First-principles data

When BaCaTi2O6 [Amm2] is calculated with r²SCAN, the lowest optical phonon at the zone centre (negative if imaginary) is 23.42 cm⁻¹, the mean electronic relative permittivity is 5.315 and the long-wavelength refractive index (mean over directions) is 2.305.
In experiments on unstrained Ga (Cmce), the resistivity is 15 μΩ cm (298 K). We ran GGA-PBEsol on Ga [Cmce] (uniaxial strain ε = +0.5% along [100]) (remark: doubtful: the k-mesh, or the interpolation on it, may be too coarse) and found that its phonon-limited resistivity at 300 K is 13.0 μΩ cm.
We ran r2SCAN+U on LiCo2F6 [C2/c] and found that its volume is 10.4 Å³/atom.
We ran r2SCAN+rVV10 on AgCuF4 [P2_1/c] and found that its spin polarisation of a current along its best direction is 0.0 %, its largest altermagnetic splitting is 0.00 eV, its mean altermagnetic splitting is 0.000 eV and its lead of the best altermagnetic order over the best other is -51.7 meV per magnetic atom.
When θ-CuGa2 [P4/mmm] is calculated with DFT-LDA (remark: without LO-TO splitting), the highest zone-center phonon frequency is 255 cm-1.
When BiTaO4 (P-1) is measured, the band gap is 3.06 eV (powder, UV-vis diffuse reflectance). When BiTaO4 [C222_1] is calculated with HSE, the calculated band gap is 4.49 eV.
We ran GGA-PBE on CaSe2 [Pa-3] and found that its volume is 28.9 Å³/atom.
When CsCuSe [Cmcm] is calculated with r2SCAN+rVV10, the density is 4.30 g/cm³, the energy above competing phases is -18 meV/atom and the cohesive energy is 3.37 eV/atom.